La8Zn2Ge (C2/m, No. 12) by r2SCAN → mean Bader effective charge QB of La 0.66 e, mean Bader effective charge QB of Zn -1.66 e, mean Bader effective charge QB of Ge -1.98 e
LiSrCuF6 (P312, No. 149), uniaxial [1-100] strain of +2.25%, laterally clamped by HSE06 → total magnetic moment per atom 0.22 μ_B/atom
Mg3Pd2In (P4/mmm, No. 123) by PBEsol → bulk modulus 65 GPa
Zn3SeTe2 (P63mc, No. 186), (10-10) surface plane, 7.2 Å slab by HSE06 → surface IP 5.76 eV
Sr3MgZn (Cmcm, No. 63) by r2SCAN → bulk modulus 19 GPa
ZrSi2 on CdSe(10-10) by r2SCAN → interfacial energy per unit area (γ_int) -0.345 J m⁻²
CsAu(IO3)4 (C2) by HSE06 → computed smallest valence-to-conduction band separation at the same k-point 3.72 eV, computed band gap including spin-orbit coupling 3.74 eV, computed minimum vertical band gap in the presence of SOC 3.76 eV; vs experiment: band gap = 2.6 eV
La3ZnGa3Ge2 (P-62m) by r2SCAN → λ_dip (reflectance) 670 nm, reflectivity at the bottom of the spectral dip 56 %
PdSiSe3 (C2/m) by DSH → computed VBM–CBM gap 2.13 eV
zinc telluride (P6422, No. 181), (11-20) plane strained biaxially by +2.4%, remaining dimensions unchanged by r2SCAN → computed VBM–CBM gap 0.82 eV; vs experiment: unstrained ZnTe (F-43m): band gap = 2.26 eV (298 K)
BaPdUO6 (P-31c, No. 163) by r2SCAN → volume 16.4 Å³ per atom
BaPTe3 (P21/c, No. 14), neutral Ba vacancy, Ba-rich limit by r²SCAN+rVV10 → defect formation energy 6.63 eV
MgCuP (Pnma, No. 62) by r²SCAN+SOC (remark: The undoped crystal's own electrons and holes change the coefficient by 10 μV/K or more up to 10¹⁸ per cm³ at 300 K, up to 10¹⁹ at 600 K and up to 10²⁰ at 900 K, and the second set's often at heavier doping and lower temperature too. Those values, of which some even have their sign reversed, hang on the gap, and on giving electrons and holes the same relaxation time. r2SCAN usually makes a gap too narrow. HSE06 gives these bands a gap of 0.50 eV) → undoped c-axis Seebeck coefficient at 300 K -322 μV K⁻¹, undoped c-axis Seebeck coefficient at 600 K -181 μV K⁻¹, undoped c-axis Seebeck coefficient at 900 K -129 μV K⁻¹
BaCdSb2 (I4/mmm, No. 139), conduction electrons by r²SCAN+SOC (remark: The undoped crystal's own electrons and holes change the coefficient by 10 μV/K or more up to 10²⁰ per cm³ at 300 K, up to 10²⁰ at 600 K and up to 10²⁰ at 900 K, and the second set's often at heavier doping and lower temperature too. Those values hang on the overlap, and on giving electrons and holes the same relaxation time. r2SCAN can close a real gap) → Seebeck coefficient α for a doping density of 1e+19/cm³ at 600 K -30 μV K⁻¹, Seebeck coefficient α for a doping density of 1e+20/cm³ at 600 K -44 μV K⁻¹
B4N3As (Amm2, No. 38) by HSE06 (remark: doubtful) → computed VBM–CBM gap 0.26 eV
B2 RuGa (Pm-3m) by r2SCAN → ħω_ph at 50% of cumulative ρ(77 K) 14 meV
KAgTeI6 (P312, No. 149) by r²SCAN+rVV10 → volume 42.0 Å³ per atom
HfPd6Ge (Cmmm, No. 65) by r2SCAN → size of the Ge NMR quadrupolar coupling CQ 19.7 MHz, highest-frequency Ge NQR line 3.22 MHz
copper germanate (R-3, No. 148), calculated at 600 K by r2SCAN → ω at 50% κph accumulation (100 nm grains) 51 cm-1, ω at 90% κph accumulation (100 nm grains) 241 cm-1
MgBe2Te3 (Cc), Ni on Mg's site, in the growth that favours it most by r²SCAN+rVV10 with HSE06 band edges → formation energy (EF = Eg/2) 0.60 eV
UAu2 (Cmmm, No. 65), biaxial ε∥ = +3%, (001) plane by LDA → volume 19.7 Å³ per atom; vs experiment: unstrained UAu2 (P-3m1): volume = 20.30 Å³/atom (diffraction)
ZnNi2O4 (P1) by r²SCAN+U → spontaneous magnetization 0.23 T
AgHg2InS4 (I-42m, No. 121), uniaxial [001] strain of +3%, laterally clamped by PBEsol → strain energy 4.917 meV atom⁻¹, applied uniaxial stress (σ > 0 for tension) 2.104 GPa
Bi3SbTe6 (Cm) by r²SCAN+D3(BJ) → volume 34.8 Å³ per atom
Bi6MgO8(SO4)2 (C2, No. 5), Li substituting for Mg by r²SCAN with HSE06 band edges → free-to-bound emission linewidth at 300 K (electron capture in charge state 0) 0.61 eV
Ba2AgAu6Si (R-3m, No. 166) by r2SCAN → formation energy from the elements -0.51 eV/atom
RbSb(SO4)F2 (Pna21) by r2SCAN → energy above the convex hull 0.0 meV atom⁻¹, cohesive energy per atom 4.16 eV/atom, mass per unit volume 3.90 g/cm³, energy of formation including the spin-orbit interaction -2.007 eV/atom
Rb2MnI6 (Fm-3m) by r²SCAN+U+rVV10 → Mn 3d PDOS at EF (states/eV/Mn atom) 0.16, I 5p PDOS at EF (states/eV/I atom) 0.78
Pd2CuAu (Fm-3m, No. 225) by HSE06 → computed VBM–CBM gap 0.00 eV
Sm3Cu3Sb4 (I-43d, No. 220) by r2SCAN → Sm-projected mean phonon frequency 99 cm-1, Cu-projected mean phonon frequency 148 cm-1, Sb-projected mean phonon frequency 123 cm-1
In3Al2P2As3 (R3m), +1% biaxial strain in the (0001) plane by r2SCAN → computed VBM–CBM gap 0.91 eV
SrTeS3 (Pna21, No. 33), calculated at 300 K by r²SCAN+rVV10 → lattice thermal conductivity along the a axis within a single 100 nm grain 0.63 W/m·K, lattice thermal conductivity κL of an individual 100 nm crystallite along the b axis 0.50 W/m·K, lattice thermal conductivity along the c axis within a single 100 nm grain 0.55 W/m·K